dolerophanite (Cu2O(SO4)) / B3LYP / spin moment of Cu: 0.72 μB [experimental value: ordered moment = 0.86 μB (monoclinic dolerophanite, for Cu, 1.5 K, neutron powder diffraction)]